DFT results

Compound; Space group; measured; Theory; Volume [Å³ per atom]
marcasite-type OsP2; Pnnm; volume 14.45 Å³/atom (120 K, diffraction); DFT-PBE; 14.9
TlCr(SO4)2; C2/m; -; r2SCAN+U; 14.2